Computed values

r2SCAN gives BaSi2As2 (P42mc) a mean atomic volume of 25 Å^3/atom.
r2SCAN predicts that a ScAl2F9(10-10) slab (P-3m1) (terminated by a half layer of F over AlF, 2 F and ScF) has an occupied surface-state energy relative to the VBM of 0.62 eV and a mean in-plane tensile surface stress of 0.0 N/m.
MS1 predicts that Ga2Al4Sb5P (P3m1) has a m_e* of 0.15 m0.
HSE06 gives Bi2CdZrO6 (R3) a computed bandgap energy of 4.1 eV.
r2SCAN gives VSiP (C2/m) an ε″ (interband, 3 eV) of 31 and an ε″ (interband, 5 eV) of 20.
r2SCAN+SOC gives a Sr2Ti2Bi2OF2(100) slab (I4/mmm) (6.1 Å slab) a surface energy of 0.9 J/m^2.
r2SCAN predicts that Y2NiIr (P21/m) has an ε″ (interband, 0.5 eV) of 40, an ε″ (interband, 0.75 eV) of 24, an ε″ (interband, 1 eV) of 28, an ε″ (interband, 1.25 eV) of 33, an ε″ (interband, 1.5 eV) of 32 and an ε″ (interband, 2 eV) of 25.
r2SCAN+rVV10 shifted to the HSE06 gap predicts that C8H16FeN4Na2O4S2 (P21/c) has an energy at which direct absorption first reaches 1 per micrometre of 5.26 eV, a computed absorption threshold measured from the band-gap energy of 0.04 eV, an energy at which direct absorption first reaches 10 per micrometre of 6.58 eV, an absorption coefficient at 589 nm from direct transitions of 0.00 per μm and a η_max of an ideal 0.5 μm thick solar cell (direct transitions only) of 0.0 %.
HSE06 predicts that Fe6O7F5 (C2) has a computed minimum direct energy gap of 2.16 eV.
PBEsol predicts that ordered Sr0.25Ca0.75O (Pm-3m) has a mean atomic volume of 14 Å^3/atom.
PBEsol+DMFT at 600 K with a fixed double counting gives Sc5Co8Sn3 (Pm-3m) (double counting: fixed, bands: pbesol, kelvin: 600) a magnetic-ion share of the DMFT DOS at the gap edge where that share is smaller (0 if gapless or if a wide band sets the gap) of 0.00 %.
r2SCAN+U predicts that EuPdGe (P21/c) has a mean local plus induced spin moment per Eu atom of 7.06 μB.
r2SCAN gives the 193Ir Mössbauer spectrum of MgIr2Zn6 (R-3m) an Ir Mössbauer isomer shift with respect to iridium metal of -1.08 mm/s.
r2SCANh gives K2AgAuS2 (C2/m) a computed minimum direct energy gap of 3.40 eV, a computed E_g (with SOC) of 2.99 eV, a mass per unit volume of 4.60 g/cc and a ΔE vs. competing phases of 2 meV/atom.
r2SCAN predicts that SrZnO2 (Pnma) has a mean atomic volume of 14 Å^3/atom. In experiments on it, the volume is 13.90 Å³/atom (diffraction).
r2SCAN predicts that Na2TiOS2 (P21/c) has an electric field gradient V_zz at Ti of -2.78 ×10²¹ V/m², a titanium electric field gradient (EFG) asymmetry parameter of 0.47, a Ti quadrupolar coupling constant C_Q (absolute value) of 16.6 MHz, a highest nuclear quadrupole resonance frequency of titanium of 3.47 MHz, an electric field gradient V_zz at O of 0.79 ×10²¹ V/m² and an oxygen electric field gradient (EFG) asymmetry parameter of 0.94.